First-principles data

formula, space group, case, functional, remark, result, experiment
B1 zirconium(III) nitride, -, -0.75% biaxial strain in the (001) plane, DFT-r2SCAN, -, ρ(300 K) 14 uOhm cm, "unstrained ZrN (NaCl type, Fm-3m): resistivity = 13.6 μΩ cm (298 K)"
LiThMnSi2, P42/mmc, -, DFT-r2SCAN, -, E_f -0.6 eV/atom, -
cubic Mg₃Pd intermetallic, "Fm3̄m, cubic", -, DFT-PBE, -, bulk elastic modulus 62 GPa, -
Cs2PdI6, I4/mmm, -, r2SCAN+rVV10, without LO-TO splitting, maximum zone-center phonon frequency (no LO-TO splitting) 208 cm-1, -
orthorhombic In₂TeS, "Ima2, orthorhombic", +2% uniaxial strain along [100], DFT-r2SCAN, -, computed energy band gap 0.3 eV, -
Hf₃Si₅/Si interface with 2/3 ML Ga in plane 2 and a doping concentration of 3 × 10²⁰ cm⁻³, -, -, DFT-PBEsol, -, work of separation per unit area 2.75 J m⁻², -
rhombohedral LuCl₃ (lutetium trichloride), "R3̄, rhombohedral", -, HSE06+D3, -, computed smallest direct gap 6.56 eV; density ρ 4.18 g/cm^3; decomposition energy (negative if stable) -1164 meV per atom, LuCl3 (C2/m): density = 3.98 g/cm³
tetragonal K₂HgO₂ (potassium mercury oxide), "I4/mmm, tetragonal", -, r2SCAN+rVV10, -, density ρ 5.00 g/cm^3; decomposition energy (negative if stable) -220 meV per atom; cohesive energy per atom 2.88 eV/atom, -
rhombohedral Ba₂BiI (barium bismuth iodide), "R3̄m, rhombohedral", -, "a learned potential, quasi-harmonic to first order, on a structure that the potential relaxed and DFT didn't", -, direction-averaged linear CTE at 300 K (MLIP) 19.7 10⁻⁶/K; Grüneisen parameter γ at 300 K (MLIP) 1.37; thermal pressure coefficient αK_T at 300 K (MLIP) 1.24 MPa/K; αa(300 K) from a machine-learned interatomic potential 15.1 10⁻⁶/K; b-axis CTE at 300 K (ML potential) 15.1 10⁻⁶/K; axial thermal expansivity (1/c)(dc/dT) at 300 K from an ML potential 28.8 10⁻⁶/K, -
cubic LiTaMnAs (lithium tantalum manganese arsenide), "F4̄3m, cubic", -, DFT-r2SCAN, -, density ρ 10.41 g/cm^3; cohesive energy per atom 4.02 eV/atom, -
monoclinic Pb₃HgBr₆ (lead mercury bromide), "P2₁/m, monoclinic", -, r2SCAN+rVV10, -, average volume per atom 31 Å3/atom, -
tetragonal ScPdAu₂ intermetallic, "I4/mmm, tetragonal", (112) slab, RPBE, -, DFT-RPBE adsorption energy E_ads of C 3.96 eV; energy of adsorption of CH₃ (GGA-RPBE) 1.13 eV; energy of adsorption of C minus that of CH₃ using the Hammer–Hansen–Nørskov revised PBE (RPBE) functional 2.83 eV, -
antifluorite dilithium telluride, -, at 1.5 GPa, mBJ, -, computed energy band gap 3.2 eV, -
BaB2O3F2, P31m, -, "an optimally tuned hybrid (PBE-based, with a spin-orbit correction)", -, computed difference between the minimum direct gap and the fundamental gap with the optimally tuned hybrid functional 0.13 eV, -
tetragonal TlF (thallium monofluoride), "P4/nmm, tetragonal", -, r2SCAN+rVV10, -, average volume per atom 20 Å3/atom, volume = 21.91 Å³/atom (diffraction)
Na2CN2, C2/m, -, DFT-r2SCAN, -, density ρ 2.24 g/cm^3; decomposition energy (negative if stable) -161 meV per atom; cohesive energy per atom 4.45 eV/atom, -
TaNCl, P21/m, -, DFT-r2SCAN, -, magnetic moment per atom 0.0 μB per atom, -
cubic Ti₃SiRu₄, "Im3̄m, cubic", -, PET-OMAD-S (machine-learned potential), -, E_f -0.8 eV/atom, -
monoclinic K₂Li₂(SeO₃)(SeO₄), "Pc, monoclinic", -, DFT-r2SCAN, -, density ρ 2.82 g/cm^3; cohesive energy per atom 3.87 eV/atom, -
rhombohedral RbICl₂ (rubidium dichloroiodate), "R3̄m, rhombohedral", -, DFT-PBEsol, -, average volume per atom 32 Å3/atom, -
trigonal SiC (carborundum), "P3m1, trigonal", at 2.5 GPa, PET-MAD-S 1.6 (machine-learned potential), -, directionally averaged lattice thermal conductivity κL at 300 K 440.8 W/mK; basal-plane (⊥ c) lattice thermal conductivity at T = 300 K 466.0 W/mK; phonon thermal conductivity along the c-axis at 300 K 390.4 W/mK; average κL at 300 K (isotopically pure) 488.2 W/mK, "SiC (4H, P63mc) at ambient pressure: thermal conductivity = 345 W/(m K) (single crystal, along c, 300 K, semi-insulating); SiC (phase not stated) at ambient pressure: thermal conductivity = 4.9 W/(cm K), or 490 W/(m K) (300 K); SiC (α, P63mc) at ambient pressure: thermal conductivity = 490 W/(m K) (in the basal plane)"
rhombohedral SrMgSn₂O₆ (strontium magnesium tin oxide), "R3, rhombohedral", -, DFT-r2SCAN, -, E_f -2.3 eV/atom, -
tetragonal CrMoO₄ (chromium molybdenum oxide), "P4̄2₁m, tetragonal", -, DFT-r2SCAN, -, highest magnetic moment on any atom 2.42 μ_B; μ0M 0.74 T; energy advantage of parallel spin alignment over the best alternative arrangement 7 meV per magnetic atom, -
cubic HfNi₄Ir intermetallic, "F4̄3m, cubic", -, DFT-r2SCAN, -, density ρ 13.49 g/cm^3; decomposition energy (negative if stable) -1 meV per atom; cohesive energy per atom 5.76 eV/atom; N(EF) 0.63 per eV per atom, -
orthorhombic Ca₂TaN₃ (calcium tantalum nitride), "Cmc2₁, orthorhombic", -, DFT-PBE, -, magnetic moment per atom 0.0 μB per atom, -
cubic B₄AsN₃, "P4̄3m, cubic", -, DFT-r2SCAN, -, conduction-band effective mass 0.32 m_e, -
rhombohedral TlSbS₂ (thallium antimony disulfide), "R3̄m, rhombohedral", -, DFT-r2SCAN, -, conduction-band density of states effective mass 0.468 m_e; smallest principal value of the conduction-band effective mass tensor 0.192 m_e; m*e along the heaviest axis 0.209 m_e; energy separation to the next conduction band at the CBM 1.31 eV; valence-band DOS effective mass 0.283 m_e; smallest principal effective mass of holes 0.272 m_e, -
B11 ZrAg, -, -, DFT-PBEsol, -, "ρλ perpendicular to the c-axis 11.57 10⁻¹⁶ Ω m²; bulk resistivity × MFP, c direction 15.19 10⁻¹⁶ Ω m²", -
cubic LiCuH₃ (lithium copper hydride), "Pm3̄m, cubic", -, DFT-r2SCAN, -, magnetic moment per atom 0.0 μB per atom, -
tetragonal BaPtGe₂P, "I4mm, tetragonal", -, DFT-r2SCAN, -, computed energy band gap 0.0 eV, -
trigonal In₅GaSe₅S, "P3m1, trigonal", +3% uniaxial strain along [1-100], PBE+D3(BJ), -, ΔE vs. the undeformed cell 4.331 meV per atom; longitudinal stress in uniaxial tension (+) or compression (−) 1.657 GPa, -
tetragonal Fe₂ReO₆ (iron rhenium oxide), "P4₂/mnm, tetragonal", -, DFT-r2SCAN, -, maximum altermagnetic splitting ΔE_max 0.58 eV; mean altermagnetic band splitting 0.108 eV; stabilization energy of the best altermagnetic state over the best non-altermagnetic state 41.8 meV per magnetic atom, -